Computed values

[r2SCAN+rVV10] orthorhombic CrAsS3 in Pnma, #62: calculated band gap = 1.05 eV
[r2SCAN] cubic TiNiPdSn in F-43m, #216: calculated band gap = 0.00 eV
[r2SCAN] tetragonal SrBe2N2 in P4/mbm, #127: calculated band gap = 1.20 eV
[r2SCAN] Zr2Be2Pb in P4/mbm: calculated band gap = 0.00 eV
[HSE06] Bi2Te3 in C2/m: calculated band gap = 0.53 eV; vs experiment: Bi2Te3 (rhombohedral): band gap 0.15 eV (approximate)
[HSE06] tetragonal Sc2MgGe2 in P4/mbm, #127: calculated band gap = 0.00 eV
[HSE06] rock-salt manganese mononitride in Fm-3m, #225: calculated band gap = 0.00 eV
[HSE06] tetragonal CsK2MnH6 in I4/mmm, #139: calculated band gap = 2.04 eV
[HSE06] cubic ScHfIr2 in Fm-3m, #225: calculated band gap = 0.00 eV
[PBEsol+D3] trigonal TlGeP in P3m1, #156: calculated band gap = 0.00 eV
[HSE06] tetragonal Tl5Te3 in I4/mcm, #140: calculated band gap = 0.00 eV; vs experiment: band gap 0 eV (body-centered tetragonal, a metal, no gap)
[HSE03] trigonal Hf2ZrSe4Te2 in P-3m1, #164, +1% biaxial strain in the (0001) plane (remark: doubtful: the gap is so narrow that the bands may be crossed or inverted): calculated band gap = 0.14 eV
[HSE06] Mn5Sc2S8 in I4/mmm: calculated band gap = 0.80 eV
[r2SCANh] orthorhombic PdWO4 in Cmmm, #65: calculated band gap = 0.77 eV
[HSE06] La2Tc2O7 in Fd-3m: calculated band gap = 2.77 eV
[r2SCAN] trigonal IrAg2CuAl4 in P3m1, #156, +1.5% biaxial strain in the (0001) plane: calculated band gap = 0.00 eV
[r2SCAN] orthorhombic In3AlP3Sb in Pmm2, #25, +3% biaxial strain in the (100) plane, other dimensions held: calculated band gap = 0.46 eV
[HSE06] NaPb2NpO6 in P21/c: calculated band gap = 2.44 eV
[HSE06] double perovskite Sr2MgOsO6: calculated band gap = 0.15 eV
[HSE06] Cu2MnSiS4 in Pmn21: calculated band gap = 2.88 eV
[HISS] trigonal Co2Pt7 in P-31m, #162, on the lattice of Rh2Pt7: calculated band gap = 0.00 eV
[r2SCAN] orthorhombic dimanganese boride (010) in Fddd, #70, 7.1 Å film: calculated band gap = 0.00 eV; vs experiment: bulk Mn2B (phase not stated): band gap 0 eV (a metal, no gap)
[GW (G0W0 from r2SCAN)] NaNdO2 in I41/amd (remark: 4f levels left out): calculated band gap = 5.58 eV
[HSE06] tetragonal TlCeCu2F8 in I422, #97: calculated band gap = 1.90 eV
[GW (G0W0 from PBEsol)] 2H-WTe2 in P63/mmc: calculated band gap = 1.07 eV; vs experiment: WTe2 (1T' monolayer, Pmn21): band gap 0.06 eV (monolayer, film, ARPES)
[HSEsol] tetragonal Ta3Si in I-4, #82: calculated band gap = 0.00 eV; vs experiment: Ta3Si (A15, Pm-3n): band gap 0 eV (a metal, no gap)
[HSE06] hexagonal Sr2CuAgP2 in P-6m2, #187: calculated band gap = 0.65 eV
[r2SCAN+D3(BJ)-ATM] trigonal Hf3PtZn2 in P-3m1, #164: calculated band gap = 0.00 eV
[GW (G0W0 from HSE06)] trigonal GeSi2 in P-3m1, #164: calculated band gap = 1.27 eV
[vdW-DF2] tetragonal Hf3Zn2Pb in P4/mmm, #123: calculated band gap = 0.00 eV
[r2SCAN+rVV10] trigonal K2PbSnSb2 in P3m1, #156: calculated band gap = 0.07 eV
[HSEsol] δ3-molybdenum mononitride: calculated band gap = 0.00 eV; vs experiment: band gap 0 eV (hexagonal, ordered, a metal, no gap)